{"formula": "SnFCl", "sg": "P4/nmm, tetragonal", "xc": "QSGW", "theoretical minimum direct band gap [eV]": 5.041}
{"formula": "SrGe2P2", "sg": "R-3m, rhombohedral", "xc": "BEEF-vdW", "remark": "doubtful: the gap is so narrow that the bands may be crossed or inverted", "theoretical minimum direct band gap [eV]": 0.090}
{"formula": "Pb2SnSe3", "sg": "P-3m1, trigonal", "xc": "HSE", "theoretical minimum direct band gap [eV]": 0.390, "experiment": "Pb2SnSe3 (alloy, Fm-3m): band gap = 0.1 eV (film, doped, 2 K, infrared Landau-level magneto-spectroscopy)"}
{"formula": "Al2YLaO6", "sg": "Imm2, orthorhombic", "case": "under 3 GPa", "xc": "HSE06@PBE", "theoretical minimum direct band gap [eV]": 5.997}
{"formula": "InCuBr4", "sg": "I-4, tetragonal", "xc": "HSE", "theoretical minimum direct band gap [eV]": 2.677, "hole effective mass (harmonic mean over directions) [mₑ]": 1.982}
{"formula": "cuprite Cu2O", "xc": "HSEsol", "theoretical minimum direct band gap [eV]": 2.007, "experiment": "band gap = 2.02 eV"}
{"formula": "Cd4BeSe5", "sg": "I-4, tetragonal", "xc": "DD-r2SCANH", "theoretical minimum direct band gap [eV]": 2.331}
{"formula": "Ge2SeTe", "sg": "Cm, monoclinic", "xc": "QSGW", "theoretical minimum direct band gap [eV]": 0.881}